Calculated properties

When bismuth aluminum oxide (BiAlO3) [Cm] is calculated with vdW-DF3-opt2, the D_calc is 7.91 g/cm3 and the energy relative to competing phases is 30 meV atom⁻¹. In experiments on BiAlO3 (perovskite, R3c), the density is 8.201 g/cm³ (from unit-cell volume).
When TiRe4OsN2 [R-3m] (no spin) is calculated with r²SCAN, the D_calc is 17.37 g/cm3, the atomization energy per atom is 6.97 eV atom⁻¹ and the density of states at the Fermi energy is 0.599 per eV per atom.
We ran r²SCAN+rVV10 on OsO2F [Imma] (remark: the magnetic order is undecided) and found that its magnetic moment is 0.05 μ_B/atom.
When ytterbium nickel hydride (YbNiH3) [Pm-3m] is calculated with the Hubbard-I limit (on PBEsol, with multiplets scaled to measurement), the Hubbard-I f-ion valence is 2.
When SiSn [P3m1] is calculated with PBEsol, the D_calc is 4.534 g/cm3, the average nearest-neighbor distance is 2.512 Å, the lattice parameter a is 4.240 Å, the lattice parameter c is 10.36 Å and the average Sn-site bond length (4 nearest neighbors) is 2.634 Å.
We ran LDA on a two-dimensional crystal of tungsten molybdenum oxide (WMo3O12) [Cm] (1L) and found that its energy of cleavage is 0.41 J m⁻².
When lead platinum fluoride (PbPtF6) [R-3m] is calculated with PBE, the D_calc is 7.40 g/cm3, the energy relative to competing phases is 23 meV atom⁻¹ and the atomization energy per atom is 3.70 eV atom⁻¹. Experimentally, it has a density of 7.98 g/cm³ (BaGeF6 type, powder).
We ran HSE06 on cesium vanadium bromide (CsVBr3) [P63/mmc] and found that its calculated direct gap E_g^dir is 4.19 eV and its D_calc is 4.22 g/cm3.
We ran HSE06 on RbLi(NO3)2 [C2] and found that its calculated band gap is 5.54 eV.
When rutile osmium dioxide (under biaxial strain of +3% in the (001) plane) is calculated with PBEsol, the product of resistivity and electron mean free path along the c direction is 11.05 10⁻¹⁶ Ω m², the strain energy is 25.61 meV atom⁻¹ and the mean in-plane stress σ_∥ (positive = tensile) is 11.40 GPa.
When a (100)-oriented surface of intermetallic BaAl4 [I4/mmm] (13.6 Å slab) is calculated with WC, the density of electronic states g(E) within roughly 0.2 eV on either side of the Fermi level is 0.358 states/eV per atom.
We ran PBEsol on YSiH [Cmcm] and found that its phonon contribution to the resistivity at T = 300 K along the best-conducting axis is 10.59 micro-ohm cm, its ratio of the largest to the smallest principal resistivity is 2.55, its electron-phonon resistivity at 77 K in the Ziman approximation is 1.83 micro-ohm cm, its relative temperature coefficient of the electron-phonon resistivity, d(ln ρ)/dT, at 300 K is 0.444 % per K, its Drude scattering time τ at 300 K is 24.9 fs and its plasma frequency (PBEsol) is 3.49 eV.
We ran PBE force theorem, Monte Carlo on rubidium manganese bromide (Rb2MnBr5) [P4/mmm] (transition: Néel) and found that its antiferromagnetic ordering temperature T_N (force theorem) is 115 K.
When lithium copper antimonide (Li2CuSb) [F-43m] (uniaxially strained by +1% along [111]) is calculated with GW (G0W0@PBE), the calculated band gap is 0.68 eV.
We ran r²SCAN on LaPO4 [I41/amd] and found that its mean atomic volume is 13.8 Å^3/atom. When LaPO4 (P21/c) is measured, the volume is 12.74 Å³/atom (diffraction).
When manganese tungsten bromide (Mn3W2Br12) [C2/m] is calculated with r²SCAN+U+rVV10 (remark: the magnetic order is undecided), the magnetization is 0.35 T.
When antifluorite rubidium sulfide [Fm-3m] (uniaxially strained by +2.25% along [001]) is calculated with PBE+D4 (remark: doubtful), the hole effective mass m_h* harmonically averaged over directions is 2.687 m₀.
We ran rev-vdW-DF2 on a two-dimensional crystal of AlPN2 [C2/m] (2-layer stack) and found that its energy of cleavage is 0.28 J m⁻².
We ran r²SCAN on barium platinum sulfide (Ba4PtS3) [P4/mmm] and found that its formation energy per atom is -2.01 eV atom⁻¹.
When Ba2CdAlSi2 [P-6m2] is calculated with r²SCAN, the magnetic moment is 0.00 μ_B/atom.
We ran r²SCAN on NbV5Ge2C [Amm2] and found that its shear modulus G is 108 GPa and its tensile modulus is 274 GPa.
When rubidium silver rhodium iodide (Rb2AgRhI6) [Fm-3m] is calculated with HSE06, the calculated band gap is 0.59 eV.
We ran r²SCAN on hafnium titanate [I-4m2] and found that its calculated direct gap E_g^dir is 2.92 eV.
When NaSbTe2 [R-3m] is calculated with r²SCAN+rVV10, the minimum optical vibrational frequency is 65 cm-1, the wavenumber of the highest vibrational mode at the Brillouin zone center with TO–LO splitting is 183 cm-1 and the Na vibrational wavenumber (in phase with its own images) is 133 cm-1.